Calculated properties

r2SCAN+SOC gives L10 CoPt (P4/mmm) (+1.2% uniaxial strain along [110]) a total magnetic moment per atom of 1.2 Bohr magnetons per atom. When unstrained CoPt (P4/mmm) is measured, the net moment is 1.2 μB/atom.
r2SCAN gives F5 K2 Na2 (C2/m, monoclinic) a total magnetic moment per atom of 0.1 Bohr magnetons per atom.
r2SCAN gives Gd1 La1 O7 Zr2 (Imma, orthorhombic) a total magnetic moment per atom of 0.0 Bohr magnetons per atom.
r2SCAN predicts that Sr2CaPd3O6 (Fmmm) has a total magnetic moment per atom of 0.0 Bohr magnetons per atom.
r2SCAN gives SnSb (tin antimonide) (R-3m, rhombohedral) a total magnetic moment per atom of 0.0 Bohr magnetons per atom.
r2SCAN+rVV10 gives I1 O6 Ru1 Sr2 (P-1, triclinic) a total magnetic moment per atom of 0.0 Bohr magnetons per atom.
HSE06 predicts that Ba1 F6 V1 (R-3m, rhombohedral) has a total magnetic moment per atom of 0.1 Bohr magnetons per atom.
OFR2 gives Co1 Rh3 (Pm-3m, cubic) (uniaxial [110] strain of +1.5%) a total magnetic moment per atom of 0.8 Bohr magnetons per atom.
r2SCAN+rVV10 predicts that Cs1 Ge1 Hg1 Rb1 (Ama2, orthorhombic) has a total magnetic moment per atom of 0.0 Bohr magnetons per atom.
r2SCAN gives Al2 C1 Ca1 Fe2 (P4/mmm, tetragonal) a total magnetic moment per atom of 0.0 Bohr magnetons per atom.
r2SCAN+rVV10 predicts that Al1 Hf6 P2 (P21/c, monoclinic) has a total magnetic moment per atom of 0.0 Bohr magnetons per atom.
r2SCAN gives Al1 Cd3 Cu8 Mo1 S4 Se12 Sn3 (Pm, monoclinic) a total magnetic moment per atom of 0.1 Bohr magnetons per atom.
r2SCAN+U gives Cu1 O8 W2 Zn1 (P1, triclinic) a total magnetic moment per atom of 0.0 Bohr magnetons per atom.
r2SCAN gives Fe1 Rh3 Y2 (P63/mmc, hexagonal) a total magnetic moment per atom of 0.0 Bohr magnetons per atom.
r2SCAN gives Rb2MnF4 (I4/mmm) a total magnetic moment per atom of 0.7 Bohr magnetons per atom.
rSCAN predicts that Mn3WO6 (R-3) (-1.5% uniaxial strain along [11-20], other dimensions held) (remark: not the ground state) has a total magnetic moment per atom of 1.5 Bohr magnetons per atom.
r2SCAN gives Y2AgSi3 (P6/mmm) a total magnetic moment per atom of 0.0 Bohr magnetons per atom.
HSEsol gives Bi5 Cs1 Ti3 (P6/mmm, hexagonal) a total magnetic moment per atom of 0.0 Bohr magnetons per atom.
r2SCAN+rVV10 gives Mo1 Nb5 Sb4 Te10 (Fmm2, orthorhombic) (remark: the magnetic order is undecided) a total magnetic moment per atom of 0.0 Bohr magnetons per atom.
r2SCAN gives rutile-type rhodium dioxide a total magnetic moment per atom of 0.2 Bohr magnetons per atom.
v2-sregTM predicts that Ga1 Ni1 O6 Sc2 (R3, rhombohedral) (fixed Sc2NiAlO6 cell) has a total magnetic moment per atom of 0.1 Bohr magnetons per atom.
r2SCAN predicts that Ho5Ni2Sb (I4/mcm) (remark: 4f moments left out) has a total magnetic moment per atom of 0.0 Bohr magnetons per atom.
r2SCAN gives KGe2N3 (Cmc21) a total magnetic moment per atom of 0.0 Bohr magnetons per atom.
r2SCAN predicts that Fe1 Hf1 Mn1 Zr1 (F-43m, cubic) has a total magnetic moment per atom of 0.9 Bohr magnetons per atom.
HSEsol gives the (10-10) face of Cs1 I3 Ni1 (P63/mmc, hexagonal) (6.8-Å-thick slab) (remark: not the ground state) a total magnetic moment per atom of 0.4 Bohr magnetons per atom.
r2SCAN gives F1 N1 Nb1 (I41md, tetragonal) a total magnetic moment per atom of 0.3 Bohr magnetons per atom.
r2SCAN predicts that Hf4ZnC2N (R-3m) has a total magnetic moment per atom of 0.0 Bohr magnetons per atom.
PBEsol+SOC gives MnGe2SeTe2 (P3m1) (remark: not the ground state) a total magnetic moment per atom of 0.8 Bohr magnetons per atom.
r2SCAN+rVV10 gives Ga2 Ge1 Te1 (I-42d, tetragonal) a total magnetic moment per atom of 0.0 Bohr magnetons per atom.
r2SCAN+rVV10 predicts that 3R-niobium disulfide has a total magnetic moment per atom of 0.0 Bohr magnetons per atom.
r2SCANh gives Ba3 Er4 O9 (R32, rhombohedral) (remark: 4f moments left out) a total magnetic moment per atom of 0.0 Bohr magnetons per atom.
r2SCAN gives Fr1 O6 Os2 (Fd-3m, cubic) a total magnetic moment per atom of 0.0 Bohr magnetons per atom.